First-principles data

V<sub>5</sub>Co [P4/mmm] / PET-OMat-S (machine-learned potential) / lowest optical phonon at the zone centre (negative if imaginary) 94.43 cm⁻¹
Ga<sub>4</sub>SnBi<sub>2</sub>Te [I-42m], (101)-oriented surface / r2SCAN+rVV10 / surface energy 0.62 J/m2
PuGa<sub>3</sub> [Pm-3m] / DFT-LDA / net magnetic moment 0.00 μB/atom
La<sub>3</sub>PtIn<sub>3</sub>Ge<sub>2</sub> [P-62m] / DFT (r2SCAN) / interband ε2 (0.5 eV) 26 / interband ε2 (0.75 eV) 16 / interband ε2 (1 eV) 23 / interband ε2 (1.25 eV) 30 / interband ε2 (1.5 eV) 28 / interband ε2 (2 eV) 26
Ca4AsNSe [I4mm, No. 107], (110) face, a half layer of Ca termination above Ca2AsNSe / DFT (r2SCAN) / outer atoms move out from slab middle (Ca) -0.35 Å
AuInF<sub>6</sub> [P4<sub>1</sub>2<sub>1</sub>2] / DFT (r2SCAN) / electron mass (in the ab plane) 30 m_e / electron mass (along c) 37 m_e
Hg2P3Br [Pbcn] / DFT (r2SCAN) / shear modulus 22.7 GPa / Young's modulus 59.1 GPa / Poisson ratio 0.30 / density 6.63 g/cm³ / hydrostatic bulk modulus 49.4 GPa / universal anisotropy index 0.45
Ba<sub>2</sub>RuFeO<sub>6</sub> [Fm-3m] / DFT (r2SCAN) / net magnetic moment 0.80 μB/atom
C<sub>16</sub>H<sub>24</sub>Br<sub>2</sub>O<sub>8</sub> [P-1] / r2SCAN+rVV10 / gap slope with pressure -134 meV/GPa / theoretical gap slope with log volume 1.84 eV / theoretical least direct gap slope with log volume 1.81 eV / hydrostatic bulk modulus 13.8 GPa
SrMgAg<sub>2</sub>Al<sub>2</sub> [P-3m1] / DFT (r2SCAN) / volume 22.5 Å³/atom
Sc<sub>2</sub>Co<sub>3</sub>Ga<sub>9</sub> [C2/c] / DFT (r2SCAN) / electrons per atom (filled shells, Ga 4p) 2.2 / band centre from the Fermi level (filled shells, Ga 4p) -3.93 eV
SrPtO<sub>3</sub> [P6<sub>3</sub>mc] / DFT (r2SCAN) / distance to the next valence band 0.11 eV
La<sub>2</sub>Sn [I4/mmm] / DFT (r2SCAN) / electrons per atom (filled shells, La 5d) 2.3 / band centre from the Fermi level (filled shells, La 5d) -1.48 eV / electrons per atom (filled shells, La 4f) 0.1 / band centre from the Fermi level (filled shells, La 4f) -1.04 eV / electrons per atom (filled shells, Sn 5s) 1.3 / band centre from the Fermi level (filled shells, Sn 5s) -7.03 eV
Cs3UCl6 [P2_1/c, No. 14] / r2SCAN+U / mean Bader basin volume (Cs) 40.3 Å³ / mean Bader basin volume (U) 21.8 Å³ / mean Bader basin volume (Cl) 38.3 Å³
double perovskite Ba2YSbO6 [Fm-3m], F on O's site / r2SCAN with HSE06 band edges / zero phonon line (hole capture at charge -1) 3.81 eV / relaxation energy (hole capture at charge -1) 1.52 eV / mean phonon energy (hole capture at charge -1) 56 meV / lower bound on the Huang Rhys factor (hole capture at charge -1) 27.2 / classical barrier to nonradiative capture (hole capture at charge -1) 0.87 eV / emission peak if radiative (hole capture at charge -1) 2.30 eV
rutile-type ruthenium dioxide / DFT (r2SCAN) / share of the equilibrium shape on {001} 0.0 %
cubic BaZrO3 [Pm-3m], (110) surface, ending in half a plane of O over BaZrO / DFT (r2SCAN) / theoretical gap at face 3.73 eV
Li<sub>3</sub>PmSc<sub>2</sub>S<sub>6</sub> [C2/m] / DFT (r2SCAN) / nearest neighbours (Li–S) 2.57 Å / nearest neighbours (Sc–S) 2.60 Å / nearest neighbours (Pm–S) 2.77 Å
Rb<sub>4</sub>Fe<sub>2</sub>O<sub>5</sub> [C2/c] / hybrid DFT (HSE06) / electronic permittivity 3.01 / refractive index 1.73 / birefringence 0.177 / reflectance below the gap 0.072 / electronic polarisability 21.0 Å³ per formula unit
Y<sub>3</sub>Pd<sub>2</sub>Ag<sub>3</sub> [P-62m] / DFT (r2SCAN) / states at the Fermi level per eV per atom of its element (Y 4d) 1.15 / states at the Fermi level per eV per atom of its element (Pd 4d) 0.12 / states at the Fermi level per eV per atom of its element (Ag 4d) 0.047
IrRhGe<sub>4</sub> [I4<sub>1</sub>/amd], (110)-oriented surface, 8.3 Å thick film / DFT-LDA / density of states within about 0.2 eV of the Fermi level 0.544 states/eV per atom
smithsonite (ZnCO3) [R-3c], O vacancy / r2SCAN with HSE06 band edges / zero phonon line (electron capture at charge +1) 3.37 eV / relaxation energy (electron capture at charge +1) 1.73 eV / mean phonon energy (electron capture at charge +1) 93 meV / classical barrier to nonradiative capture (electron capture at charge +1) 0.39 eV / emission peak if radiative (electron capture at charge +1) 1.64 eV / emission width at 300 K (electron capture at charge +1) 0.97 eV
cubic gallium antimonide, Te<sub>Sb</sub>–V<sub>Sb</sub> complex / hybrid DFT (HSE06) (remark: Te_Sb–v_Sb(0) can rearrange into a lower defect; the host may rearrange around Te_Sb–v_Sb(0); Te_Sb–v_Sb can rearrange into a lower defect; v_Sb(-1) can rearrange into a lower defect; v_Sb can rearrange into a lower defect) / binding energy (positive if they attract) (Te_Sb(+1) + v_Sb(-1) → Te_Sb–v_Sb(0)) 0.69 eV
Hf<sub>2</sub>Pd<sub>3</sub>In [Cmmm] / DFT (r2SCAN) / plasma frequency 3.88 eV / rms Fermi velocity 5.00 ×10⁵ m/s / resistivity times mean free path 17.3 ×10⁻¹⁶ Ω m² / lowest plasma frequency 2.56 eV / highest plasma frequency 5.08 eV / resistivity times mean free path along best axis 11.4 ×10⁻¹⁶ Ω m²
C<sub>8</sub>H<sub>6</sub>CrO<sub>3</sub> [P2<sub>1</sub>/c] / r2SCAN+rVV10 shifted to the HSE06 gap / refractive index at 589 nm (at 52° from a) 1.87 / refractive index at 589 nm (at 21° from c) 1.93 / refractive index at 589 nm (along b) 1.94
Ba2As6O11 [P-1] / DFT (r2SCAN) / energy above hull 0.0 meV/atom / cohesive energy 4.56 eV/atom / density 4.65 g/cm³
C15 LuAl<sub>2</sub> / revPBE+D3 / lattice constant a 7.618 Å; vs experiment: a = 7.744 Å (powder XRD)
ordered In<sub>0.8</sub>Ga<sub>0.2</sub>P<sub>0.8</sub>As<sub>0.2</sub> [I-4m2] / PET-OMat-S (machine-learned potential) / lowest optical phonon at the zone centre (negative if imaginary) 48.23 cm⁻¹
SrInTaO5 [C2/c], holes / HSE06 + SOC / highest power factor over relaxation time (300 K) 13 ×10¹⁰ W/(m K² s) / highest power factor over relaxation time (600 K) 22 ×10¹⁰ W/(m K² s) / highest power factor over relaxation time (900 K) 26 ×10¹⁰ W/(m K² s)
EuPtBr<sub>6</sub> [C2/c] / hybrid DFT (HSE06) / theoretical band gap 0.97 eV
Cs<sub>3</sub>CmF<sub>6</sub> [P2<sub>1</sub>/c] / DFT (r2SCAN) / electrons per atom (filled shells, Cs 5p) 5.9 / band centre from the valence band top (filled shells, Cs 5p) -7.14 eV / electrons per atom (filled shells, Cm 6d) 1.0 / band centre from the valence band top (filled shells, Cm 6d) -3.67 eV / electrons per atom (filled shells, Cm 5f) 7.1 / band centre from the valence band top (filled shells, Cm 5f) -0.43 eV
antiperovskite Mg<sub>3</sub>AsN / DFT (r2SCAN) / formation energy -0.89 eV/atom